Simulation summary

YIrC2 [Amm2] by r²SCAN => formation energy -0.4 eV per atom
monoclinic MnGe3Te4 [Pm] by r²SCAN+rVV10 => largest atomic moment 4.41 μB, magnetisation 0.00 T, lead of parallel spins over the best other order -42 meV per magnetic atom
Ba4Mg3(CO3)6(C2O4) [P-1] by PBE0 => calculated band gap 5.6 eV
tetragonal TiAgIr2 [P4/mmm] by PET-OMAD-S (machine-learned potential) => elastic constant C44 142.9 GPa, Poisson's ratio (Hill average) 0.286, longitudinal speed of sound in a polycrystal 5.126 km/s, transverse speed of sound in a polycrystal 2.807 km/s, elastic Debye temperature 381.4 K
monoclinic Na2CrMoS4 [P2/c] by r²SCAN => density 3.67 g/cm³, cohesive energy 4.02 eV/atom
tetragonal SrHBr [P4/nmm] by r²SCAN+rVV10 => change of the mean refractive index with pressure 13.32 10⁻³ per GPa, largest stress-optic coefficient 3.05 per TPa, largest acousto-optic figure of merit for longitudinal sound 10 10⁻¹⁵ s³/kg, largest Brillouin figure n⁷p²/ρv 156.5 10⁻⁹ m² s/kg
trigonal LiPdRhF6 [P-31c] by r²SCAN => largest atomic moment 1.39 μB, magnetisation 0.00 T, lead of parallel spins over the best other order -21 meV per magnetic atom
Nowotny–Juza LiZnAs by HSE06 => electronic permittivity 9.75, lowest optical vibration at Γ 180 cm⁻¹, highest vibration at Γ, with the longitudinal shift 356 cm⁻¹
tetragonal LiLuO2 [I41/amd] by PBE => hole mass in the heaviest direction 12.06 mₑ, density-of-states mass of the holes 4.09 mₑ, holes' distance to the next band at their edge 0.00 eV, holes' least distance to the next band, among the states near their edge 0.00 eV
Ni4FeO5 [I4/m] by r²SCAN+U => density 6.58 g/cm³, energy above competing phases 33 meV/atom
DyBi2O4Br [P4/mmm], on the lattice of DyBi2O4Cl by PBE => mean distance to the nearest neighbour 2.415 Å, mean distance from the Br site to its 20 nearest neighbours 3.644 Å
tetragonal Cs2(N3)Br [I4/mmm] by G0W0@r²SCAN => calculated excess of the least direct gap over the band gap by G0W0, before the exciton 0.00 eV
Föppl-structure Li2O2 by r²SCAN+U => calculated least direct gap 2.83 eV [measured: optical gap 3.0 eV (powder, 295 K, UV/Vis diffuse reflectance)]
trigonal Li6Mg3N4 [P3m1] by r²SCAN => volume 10 Å³ per atom
trigonal SnSi5C6 [P3m1], N at the C position (N_C) (site 1 of 6), 16.7% N by PBE => lattice constant a 3.176 Å, lattice constant c 15.59 Å, mean distance from the doped site to its 4 nearest neighbours 1.923 Å, change in volume per atom -0.633 %
trigonal AgTaNbS4 [P3m1] by r²SCAN+rVV10, for the best-conducting or the mean polarisation => energy of the lowest plasmon for the best-conducting or the mean polarisation 0.87 eV
YCuSe2 [P3m1] by r²SCAN => density 5.58 g/cm³, energy above competing phases 12 meV/atom, cohesive energy 4.69 eV/atom [measured: YCuSe2 (trigonal, P-3): density 5.57 g/cm³ (X-ray)]
rocksalt LaS [Fm-3m], +2% biaxial strain in the (001) plane by PBEsol => resistivity at 300 K 16 μΩ cm [measured: unstrained LaS (cubic, Fm-3m): resistivity 25 μΩ cm]
CaF2-type CoSi2, +1.5% uniaxial strain along [001] by PBEsol => lowest optical phonon at the zone centre (negative if imaginary) 324.6 cm⁻¹, resistivity from phonons at 300 K (in the basal plane) 9.430 μΩ cm, resistivity from phonons at 300 K (along c) 8.998 μΩ cm, electron-phonon coupling constant λ 0.383, electrons' mean free path at 300 K 10.62 nm [measured: unstrained CoSi2 (fluorite, Fm-3m): resistivity 15 μΩ cm (298 K, approximate)]
orthorhombic Cs2VOF5 [Imm2] by HSE06 => calculated band gap 5.0 eV
orthorhombic LiInS2 [Pmc21] by G0W0@r²SCAN (with r²SCAN's spin-orbit coupling added) => calculated least direct gap by G0W0 with spin-orbit coupling 3.62 eV, calculated excess of the least direct gap over the band gap by G0W0 with spin-orbit coupling 0.00 eV
CdTe, at 4.5 GPa by PBEsol => mean electron effective mass 0.07 electron masses [measured: CdTe (F-43m) at ambient pressure: electron mass 0.1 m_e (298 K)]
3R-CaSi2, +2.4% uniaxial strain along [11-20] by PBEsol => volume 22 Å³ per atom [measured: unstrained CaSi2 (P-3m1): volume 22.25 Å³/atom (diffraction)]
Eu2O2Br [C2/m] by r²SCAN+rVV10 => formation energy -3.1 eV per atom